r2SCAN+rVV10 shifted to the HSE06 gap predicts that LaCuSnTeSe2 (Cmcm) has a calculated offset of the absorption onset above the band gap of 0.50 eV, a direct absorption onset at α = 10 μm⁻¹ of 2.21 eV, a direct contribution to the absorption coefficient at 589 nm of 4.9 per μm and a photovoltaic efficiency limit of a 0.5 μm film from direct optical transitions of 19.0 %. r2SCAN+rVV10 predicts that melt-quenched amorphous SiOxNy (O:N = 31:69) (remark: a learned potential made the glass) has a Born effective charge averaged over N atoms of -2.29 e, a Born effective charge averaged over O atoms of -1.94 e and a Born effective charge averaged over Si atoms of 3.24 e. r2SCAN+rVV10 with HSE06 band edges gives a vacancy on the Cd sublattice (V_Cd) in ordered Cd0.5Zn0.5Te (R3m) (in the growth limit that most favours this defect) (remark: further charges may be stable) a charge-state +3 formation energy (E_F at the VB maximum) of 2.27 eV, a charge-state +2 formation energy (E_F at the VB maximum) of 2.07 eV, a charge-state +1 formation energy (E_F at the VB maximum) of 1.84 eV, a charge-state 0 formation energy (E_F at the VB maximum) of 1.77 eV and a charge-state -2 formation energy (E_F at the VB maximum) of 2.33 eV. r2SCAN+D3(BJ)+SOC gives a neutral vacancy on the Bi sublattice (V_Bi) in AgBiOSe (P4/nmm) (32-atom simulation cell) a calculated widest band gap in the vicinity of the Fermi level of 0.736 eV and a calculated HOMO-LUMO gap of 0.000 eV. Experimentally, undoped AgBiOSe (P4/nmm) has a band gap of 0.96 eV (powder, optical characterization).